HSE06+D3 predicts that trigonal PoS2 (P-3m1) has a computed minimum direct energy gap of 1.11 eV and a ρ of 6.18 g/cm³.
DFT-HSE06 predicts that orthorhombic magnesium ultraphosphate (Cmce) has a computed minimum direct energy gap of 7.31 eV and a computed energy gap including spin-orbit interaction of 7.31 eV.
DFT-HSE06 predicts that xenotime yttrium phosphate has a computed minimum direct energy gap of 8.10 eV and a computed energy gap including spin-orbit interaction of 7.87 eV. Experimentally, it has an optical gap of 8.55 eV (powder, 7 K, exciton peak in VUV luminescence excitation spectrum).
DFT-HSE06 predicts that trigonal KTlTcF6 (P-31c) has a computed minimum direct energy gap of 4.37 eV.
DFT-HSE06 predicts that monoclinic NaCuAsO4 (P2_1/c) has a computed minimum direct energy gap of 3.84 eV.
DFT-HSE06 predicts that trigonal Bi4In2S9 (P-3c1) has a computed minimum direct energy gap of 1.26 eV, a computed energy gap including spin-orbit interaction of 0.86 eV and a computed spin-orbit-corrected direct band-gap energy of 0.86 eV.
DFT-HSE06 gives monoclinic Rb3PrPm2S6 (C2/m) (remark: 4f levels left out) a computed minimum direct energy gap of 3.43 eV.
rVV10 predicts that orthorhombic Ba3P3O10Cl (Pca2_1) has a computed minimum direct energy gap of 4.95 eV.
DFT-HSE06 predicts that monoclinic Sr2SnSbAs (P2_1/m) has a computed minimum direct energy gap of 1.07 eV, a computed energy gap including spin-orbit interaction of 0.66 eV and a computed spin-orbit-corrected direct band-gap energy of 1.03 eV.
r²SCAN+rVV10 gives monoclinic C20H12Cl4N2 (P2_1/c) a computed minimum direct energy gap of 2.35 eV.
DFT-HSE06 predicts that CrSn2F6 (P-1) has a computed minimum direct energy gap of 3.17 eV and a computed energy gap including spin-orbit interaction of 3.11 eV.
DFT-HSE06 gives cubic copper(I) phosphate (P-43m) a computed minimum direct energy gap of 1.99 eV, a computed energy gap including spin-orbit interaction of 1.15 eV and a computed spin-orbit-corrected direct band-gap energy of 1.93 eV.
r²SCAN+U+rVV10 predicts that trigonal NiMn2O8 (P-3) has a computed minimum direct energy gap of 1.52 eV.
DFT-HSE06 gives monoclinic Ba2Cu2HfSe5 (C2/m) a computed minimum direct energy gap of 1.01 eV, a computed energy gap including spin-orbit interaction of 0.68 eV and a computed spin-orbit-corrected direct band-gap energy of 0.96 eV.
DFT-r2SCAN gives MgAu2F8 (P21/c) a computed minimum direct energy gap of 2.58 eV and a computed energy gap including spin-orbit interaction of 2.43 eV.
DFT-HSE06 gives triclinic LiV3O6 (P1) a computed minimum direct energy gap of 2.32 eV.
DFT-HSE06 gives orthorhombic perovskite yttrium scandate a computed minimum direct energy gap of 6.37 eV, a computed energy gap including spin-orbit interaction of 6.37 eV, a ρ of 4.95 g/cm³ and an E_hull (compound itself excluded from the hull) of 30 meV per atom. Experimentally, YScO3 (Pnma) has a density of 4.931 g/cm³ (perovskite, from unit-cell volume). Experimentally, YScO3 (amorphous) has a band gap of 6.0 eV (film).
DFT-HSE06 predicts that trigonal Ce6TiSi2S14 (P3) has a computed minimum direct energy gap of 1.13 eV.
DFT-HSE06 gives trigonal Er2CI2 (P-3m1) (remark: 4f levels left out) a computed minimum direct energy gap of 1.62 eV, a computed energy gap including spin-orbit interaction of 0.78 eV and a computed spin-orbit-corrected direct band-gap energy of 1.56 eV.
DFT-HSE06 predicts that orthorhombic Co2GeS4 (Pmn2_1) has a computed minimum direct energy gap of 2.94 eV.
DFT-r2SCAN gives trigonal CaBe2P2 (P-3m1) a computed minimum direct energy gap of 1.75 eV.
DFT-HSE06 predicts that monoclinic ordered MgPbAs0.5P1.5 (C2) has a computed minimum direct energy gap of 0.93 eV.
r²SCAN+rVV10 gives triclinic NbAsS5 (P-1) a computed minimum direct energy gap of 0.94 eV.
DFT-r2SCAN gives orthorhombic silica (Ibam) a computed minimum direct energy gap of 6.63 eV. In experiments on SiO2 (P42/mnm), the optical gap is 8.75 eV (single crystal, 290 K, optical absorption threshold).
DFT-HSE06 gives monoclinic RbCo2F6 (C2/m) a computed minimum direct energy gap of 0.56 eV.
DFT-HSE06 predicts that monoclinic CoOF3 (C2/m) has a computed minimum direct energy gap of 2.82 eV.
DFT-HSE06 gives tetragonal Na2Li2TiS4 (I-42m) a computed minimum direct energy gap of 3.96 eV and a computed energy gap including spin-orbit interaction of 3.74 eV.
r²SCAN+rVV10 predicts that tetragonal Ga2GeSe (I-42d) has a computed minimum direct energy gap of 0.91 eV.
DFT-HSE06 predicts that rhombohedral PuMgAsN (R-3m) has a computed minimum direct energy gap of 0.51 eV.
DFT-HSE06 predicts that Rb3ScCl6 (Fm-3m) has a computed minimum direct energy gap of 5.76 eV and a computed energy gap including spin-orbit interaction of 5.74 eV.
DFT-HSE06 predicts that triclinic Hf2ON2 (P1) has a computed minimum direct energy gap of 3.20 eV, a computed energy gap including spin-orbit interaction of 3.15 eV and a computed spin-orbit-corrected direct band-gap energy of 3.20 eV.
DFT-HSE06 gives t-barium tetrafluorostannate a computed minimum direct energy gap of 4.51 eV, a computed energy gap including spin-orbit interaction of 4.39 eV and a computed spin-orbit-corrected direct band-gap energy of 4.50 eV.